First-principles data

crystal & symmetry & case & theory & remark & result & expt. \\
\hline
rock-salt barium monotelluride & - & - & DFT-r2SCAN & - & average volume per atom 44.0 Å3/atom & volume 42.62 Å³/atom (diffraction) \\
monoclinic Eu(OH)2·H2O & No. 11 & - & DFT-r2SCAN & - & V_zz at the Eu nucleus 2.28 ×10²¹ V/m²; EFG asymmetry parameter η at the Eu site 0.48; magnitude of C_Q(Eu) 49.8 MHz; max. NQR freq. (Eu) 14.3 MHz & - \\
Cs2GeClBr3 & Immm & - & DFT-PBEsol & - & median optical transition energy 5.259 eV & - \\
hexagonal silver chromium disulfide & No. 194 & - & DFT-r2SCAN & - & bulk/shear modulus ratio 3.56; P-wave velocity V_P 4.73 km/s; transverse wave speed c_T 2.14 km/s; average elastic wave velocity v_m 2.41 km/s; θ_D 266 K; amorphous limit of the lattice thermal conductivity 0.69 W/m·K & - \\
Al2Se3 & Cc & - & r2SCAN shifted to the HSE06 gap & - & direct absorption onset at α = 1 μm⁻¹ 3.19 eV; calculated blueshift of the absorption onset from the bandgap 0.29 eV; direct absorption onset at α = 10 μm⁻¹ 4.16 eV; direct optical absorption coefficient α at λ = 589 nm 0.00 per μm; theoretical maximum power conversion efficiency of a 0.5 μm thick solar cell from direct absorption 3.7 % & - \\
rhombohedral Ba6Ni5O15 & No. 155 & - & PBEsol+U & signs depend on the cell's orientation & piezoelectric coefficient d11 2.4 pC/N; piezoelectric coefficient d14 1.3 pC/N & - \\
cubic As3BiGa4 & No. 215 & - & Hartree-Fock & doubtful: it includes the strain energy of another functional's geometry & ΔE vs. Amm2 order -9.673 meV atom⁻¹ & - \\
RbZn4As3 & P4/mmm & +1% biaxial strain in the (001) plane, other dimensions held & MACE-MPA-0 (machine-learned potential) & without LO-TO splitting & highest-frequency Γ mode without LO–TO splitting 204 cm-1 & - \\